First-principles data

| formula | space group | case | theory | remark | calculated band gap E_g [eV] | experiment |
|---|---|---|---|---|---|---|
| orthorhombic palladium diselenide | - | with r2SCAN cell and atomic positions | r2SCAN0 | - | 1.79 | band gap = 0.5 eV (layered pentagonal, optical transmission and reflection) |
| TlErMgBr6 | P-31c, trigonal | - | HSE06 | 4f levels left out | 4.60 | - |
| MnCuPtAu | Pmmm, orthorhombic | - | PBEsol+DMFT | - | 0.00 | - |
| CNI | R3m, rhombohedral | - | HSE06+D3 | - | 4.46 | - |
| Ce3SbSe2 | P-3m1, trigonal | - | HSE06 | - | 0.00 | - |
| GeSi7 | P-43m, cubic | under uniaxial strain of +2.4% in the [111] direction | HSE06 | - | 0.90 | - |
| Al3BP4 | Cm, monoclinic | - | mBJ | - | 1.84 | - |
| orthorhombic lanthanum tantalate | - | +1.5% (100) biaxial strain | r2SCAN+SOC | - | 3.97 | - |
| Pt2Fe7 | P-31m | - | HSE06 | - | 0.00 | - |
| Sc2AsSb | P4/mmm | (110) surface, 11.2 Å film | r²SCAN | - | 0.00 | - |
| CuAgZnGeS4 | I-4, tetragonal | - | HSE06 | - | 1.58 | - |
| marcasite iron ditelluride | Pnnm, orthorhombic | with r2SCAN cell and atomic positions | LC-ωPBE | - | 5.27 | band gap = 0.92 eV (marcasite, polycrystal, thermal gap, from data above 600 K) |
| CdZnSb2 | Pca21, orthorhombic | - | r2SCAN+rVV10 | - | 0.38 | - |
| K3LiSiO4 | P21/c, monoclinic | - | HSE06 | - | 5.53 | - |
| Ca2AgNpO6 | C2/m | - | r²SCAN | - | 0.63 | - |
| SrNpBr6 | C2/m, monoclinic | - | HSE06 | - | 2.90 | - |
| Nb2Hf2S7Te | Pm | - | HSE06+D3(BJ) | - | 0.00 | - |
| Sc2BiSbO8 | Immm | - | HSE06 | - | 2.27 | - |
| CaTa4O11 | P6322 | on the r2SCAN structure | DD-RSH-CAM with spin-orbit coupling | - | 6.10 | band gap = 4.4 eV (powder) |
| SrRuO4F | C2/m, monoclinic | - | HSE06 | - | 1.69 | - |
| Ba8Bi4O17 | Cm, monoclinic | - | HSE06 | - | 1.90 | - |
| gold(III) chloride | P21/c, monoclinic | - | MGGAC | - | 1.68 | - |
| SrAuO2 | C2/m | - | HSE06 | - | 2.86 | - |
| B3N2P | C222, orthorhombic | - | GFN1-xTB (tight binding) | - | 3.55 | - |